Calculated properties

DFT (r2SCAN) predicts that orthorhombic ScMoGa (Imma) has an interband ε2 (3 eV) of 13 and an interband ε2 (5 eV) of 8.5.
DFT (r2SCAN) gives Sc3Zn4Ga2 (C2/m) a volume of 17.2 Å³/atom.
r2SCAN+rVV10 predicts that monoclinic CrPS₄ (C2/m) has a largest atomic moment of 2.72 μB, a magnetisation of 0.00 T and a lead of parallel spins over the best other order of -1 meV per magnetic atom. Experiment gives it an ordered moment of 2.8 μB (for Cr, give or take 0.1, at 3 K, by neutron diffraction, on a powder).
DFT (r2SCAN) gives cubic ZrAs (Fm3̄m) a lattice constant a of 5.461 Å, a density of 6.777 g/cm³, a mean distance to the nearest neighbour of 2.730 Å and a mean distance from As to its 6 nearest neighbours of 2.730 Å. When it is measured, a = 5.434 Å (B1).
PBEsol, with the gap widened to HSE06's predicts that rhombohedral ordered In₁.₅Ga₀.₅O₃ (R3̄) has an electronic permittivity with the gap widened to HSE06's of 4.1 and a static permittivity with the gap widened to HSE06's of 11.5.
r2SCAN+rVV10 predicts that monoclinic Pt₂ThSe₄ (C2/m) has a formation energy of -0.89 eV/atom.
r2SCAN+rVV10 gives wurtzite-stannite Ag₂HgSnSe₄ (remark: without LO-TO splitting) a highest zone-center phonon of 236 cm-1.
DFT (r2SCAN) gives the (101) α-MgH₂ surface (top layer H, then Mg, from the bulk band edges) a surface ionization energy of 6.43 eV.